Computed values

We ran r²SCAN on CaZn2AlSi (Imm2) and found that its states at the Fermi level is 0.20 per eV per atom.

When Cd2Sb2O7 (Fd-3m) is calculated with the Wannier-Mott model (on r2SCAN's masses and permittivity) (remark: by the Wannier-Mott model), the calculated binding energy of the exciton that the optical gap counts is 0.17 eV.

When Sc2NiRu (Fm-3m) (gap: HSE06, wavelength: 365, period: 100, width: 30, height: 150) is calculated with Meep, on r2SCAN, the wire-grid extinction ratio at 365 nm is 34.9 dB and the wire-grid transmittance at 365 nm is 63 %.

When δ′-SrSiO3 is calculated with r²SCAN, the bulk modulus is 86 GPa. Measurements on SrSiO3 (Pm-3m) find a bulk modulus of 211 GPa (diamond-anvil cell P-V data).

When BaAlSi (P-6m2) is calculated with r²SCAN, the absorption of a small sphere in water (400 to 700 nm) is 11 μm²/μm³ and the absorption of a small sphere in water (700 to 1350 nm) is 8.3 μm²/μm³.

We ran r²SCAN on LaRhO3 (Pnma) and found that its electron Frohlich coupling is 1.83, its electron polaron binding is 79 meV, its electron polaron mass is 3.2 m_e, its hole Frohlich coupling is 1.44, its hole polaron binding is 62 meV and its hole polaron mass is 2.5 m_e.

We ran r²SCAN on Y4Ir3Pd (P4/mmm) and found that its states at the Fermi level is 0.44 per eV per atom.

When Ba2CoNi4Ge4 (C2/m) is calculated with r²SCAN, the energy of formation is -0.4 eV per atom.